DFT results

Task: estimate the r²SCAN+rVV10 result for monoclinic C6H4CuN4O2 [P21/c, #14].
Answer: volume 10.3 Å³ per atom
Measurements on it find a volume of 10.88 Å³/atom (293 K, diffraction).

Task: estimate the r2SCAN result for cubic RuVLiSi [F-43m, #216].
Answer: volume 12.5 Å³ per atom

Q: What does r2SCAN give for trigonal RhRbCsF6 [P3m1, #156]?
A: The volume is 17.4 Å³ per atom.

Q: What does r²SCAN+U give for pyrochlore V2Lu2O7?
A: The volume is 11.0 Å³ per atom.

Task: estimate the PBEsol result for LaMgNi2Ga2 [P-3m1] (at 3 GPa).
Answer: volume 17.0 Å³ per atom

Task: estimate the revTPSS result for InAl3As2Sb2 [R3m] (at 6 GPa).
Answer: volume 25.3 Å³ per atom

Q: What does r²SCAN+rVV10 give for cubic Zn4Se3S [P-43m, #215]?
A: The volume is 21.6 Å³ per atom.

Task: estimate the r²SCAN+rVV10+SOC result for tetragonal Hf5BN4 [I4/m, #87] (P = 1.5 GPa).
Answer: volume 11.9 Å³ per atom

Q: What does r²SCAN+rVV10 give for L12 FeNi3 [Pm-3m, #221] (-2% [110] uniaxial strain)?
A: The volume is 10.6 Å³ per atom.
Experiment gives unstrained FeNi3 (Pm-3m) a volume of 11.14 Å³/atom (diffraction).

Q: What does r2SCAN give for tetragonal AuPd5Ge [P4/mmm, #123]?
A: The volume is 15.9 Å³ per atom.

Task: estimate the r2SCAN result for tetragonal MgPb4S3Se2 [I4mm, #107].
Answer: volume 26.4 Å³ per atom

Task: estimate the PET-OMAD-S (machine-learned potential) result for MgHf2In [Fm-3m].
Answer: volume 20.7 Å³ per atom